Formula & Space group & Case & experimental value & Method & Remark & Result \\
\hline
KTl2NbTe4 & I-42m & - & - & HSE06 & - & theoretical E$_g$ (direct) 1.85 eV \\
K2NaCu3P2 & R-3m & - & - & r2SCAN & - & volume per atom 22.3 Å³ per atom \\
Al$_3$NP$_2$ & P3m1 & (11$\bar{2}$0) plane strained biaxially by +1.6% & - & PBEsol & - & lowest zone-centre optic mode frequency (negative when imaginary) 90.76 cm^-1 \\
Cd$_3$Si$_6$P$_8$ & P4$_3$32 & - & - & r2SCAN+rVV10 & - & energy relative to competing phases 28 meV atom⁻¹ \\
MnPdAu & I4mm & - & - & r2SCAN & - & enthalpy of formation -0.38 eV per atom \\
ScPt$_4$AuGe & P4/mmm & - & - & r2SCAN & - & theoretical electronic band gap 0.00 eV \\
RbVF$_3$ & P6$_3$/mmc & - & - & PBE & - & crystal density 3.75 g/cc; atomization energy per atom 4.53 eV per atom \\
K$_2$BaFe$_6$O$_{11}$ & P4bm & - & - & r2SCAN & - & crystal density 3.88 g/cc; energy relative to competing phases 17 meV atom⁻¹; atomization energy per atom 5.04 eV per atom \\
VTc$_2$O$_8$ & C2/m & - & - & r2SCAN+rVV10 & - & crystal density 3.90 g/cc; energy relative to competing phases 74 meV atom⁻¹; atomization energy per atom 5.50 eV per atom \\
Nb$_2$BAs & P6$_3$/mmc & same cell size and shape as Nb$_2$CAs & - & PBEsol & - & density of states within about 0.2 eV of the Fermi energy 0.281 states/eV per atom \\
MnCrSi2O6 & C2/c & - & - & r2SCAN+U+rVV10 & - & crystal density 3.78 g/cc \\
MoAlSi & Fdd2 & - & - & PBEsol, at 300 K with vibrations & - & V(300 K) from PBEsol including phonons 14.20 Å³ per atom \\
SrRu$_2$Sb$_2$ & I4/mmm & - & - & r2SCAN & - & spectrally averaged (700–1350 nm) volume-normalised absorption of a small nanosphere in water 6.6 μm² per μm³; spectrally averaged (400–700 nm) volume-normalised absorption of a small nanosphere in water 17.7 μm² per μm³ \\
AgGaSiTe$_4$ & Pc & - & - & HSE06 & - & theoretical electronic band gap 1.86 eV \\
CrSbO$_4$ & P$\bar{4}$2$_1$m & - & - & r2SCAN+U & - & crystal density 6.07 g/cc; energy relative to competing phases -117 meV atom⁻¹ \\
Mn2S7 & C2 & - & - & PBE & - & enthalpy of formation -0.36 eV per atom \\
PdICl & P3m1 & - & - & r2SCAN+rVV10 & - & exfoliation energy normalised by in-plane area 17.1 meV/Å² \\
Co$_4$As$_3$S$_5$ & R3 & - & - & r2SCAN & - & crystal density 6.03 g/cc; energy relative to competing phases 40 meV atom⁻¹; atomization energy per atom 3.96 eV per atom; Fermi-level density of states 0.28 per eV per atom \\
(010) ordered NbAs$_{0.5}$P$_{0.5}$ surface & Pc & 4.8 Å thick film & - & PBE & doubtful: it includes the strain energy of another functional's geometry & surface energy 1.63 J m⁻² \\
HfMoP & I4/mmm & - & - & r2SCAN & - & width of the photon-energy interval showing hyperbolic behaviour 0.00 eV; chroma C* 5; color coordinate L* 77; CIELAB a* -3; CIE 1976 colour parameter b* -4; smallest eigenvalue of the plasma frequency tensor 4.79 eV \\
Tl3AlF6 & I4/m & (101) surface & - & r2SCAN+rVV10 & - & surface ionization potential (IP) 6.20 eV \\
TiBe$_2$Ga & Fm$\bar{3}$m & - & - & r2SCAN & - & volume per atom 11.8 Å³ per atom \\
CaMn$_2$N$_2$ & P$\bar{3}$m1 & - & - & HSE06 & - & theoretical E$_g$ (direct) 1.37 eV \\
BN & F-43m & +0.5% biaxial strain in the (001) plane & unstrained BN (zincblende, F-43m): band gap = 6.4 eV (300 K, indirect) & GW (G0W0@PBE) & - & theoretical electronic band gap 5.93 eV \\
GaAl$_2$N$_3$ & I4/mmm & (100) plane strained biaxially by -0.75% & - & PBE & - & volume per atom 8.9 Å³ per atom \\
Co$_2$NiPtGe$_2$Si$_2$ & Pmm2 & SL with (m, n) = (1, 1) & - & PBEsol & - & max. atomic spin moment m$_s$ 0.449 Bohr magnetons \\
ZnScInS$_4$ & Imma & - & - & r2SCAN & - & net spin moment 0.00 μ_B/atom \\
CsAu & Pm$\bar{3}$m & (001) plane strained biaxially by -0.5% & - & HSE06 & - & theoretical E$_g$^dir 1.491 eV \\
HfZnAs$_2$ & P3m1 & - & - & HSE06 & - & crystal density 7.51 g/cc \\
KHgAs & P63/mmc & - & band gap = 0.14 eV (single crystal, thermal activation fit of resistivity) & HSE06 & - & theoretical electronic band gap 0.00 eV \\
TiB$_4$O$_8$ & I4$_1$/a & - & - & HSE06 & - & volume per atom 12.2 Å³ per atom \\
YRu$_2$Si$_2$ & Fmmm & - & - & PBEsol & - & bulk modulus K 164 GPa \\